formula; symmetry; case; method; remark; result; experiment
AlGeSbO6; P312; -; DFT-HSE06; -; volume 9.6 Å^3/atom; -
GdRhPb; P-62m; -; DFT-r2SCAN; -; "theoretical density 11.67 g/cm³; decomposition energy (negative if stable) -101 meV atom⁻¹; cohesive energy (E_coh) 4.81 eV per atom; D(EF) 0.60 per eV per atom"; -
wolframite InTaO4; -; -; DFT-PBEsol; without LO-TO splitting; top zone-centre optical mode 804 cm^-1; highest zone-centre phonon 829 cm⁻¹ (powder, Raman scattering)
LiZnP; F-43m; at 12 GPa; DFT-PBEsol; without LO-TO splitting; top zone-centre optical mode 457 cm^-1; LiZnP (F-43m) at ambient pressure: highest zone-centre phonon 363 cm⁻¹ (Raman scattering)
Fe3Ge; Pm-3m; -; DFT-PBE; -; volume 12.0 Å^3/atom; Fe3Ge (P63/mmc): volume 12.21 Å³/atom (diffraction)
CsPdTe2; Cmce; -; r2SCAN+rVV10; -; volume 36.3 Å^3/atom; -
Na3YF6; Fm-3m; -; DFT-r2SCAN; -; ε_inf 1.87; -
Li2In2SnSi; I-42d; -; DFT-r2SCAN; -; "theoretical density 4.78 g/cm³; decomposition energy (negative if stable) 24 meV atom⁻¹; cohesive energy (E_coh) 2.89 eV per atom"; -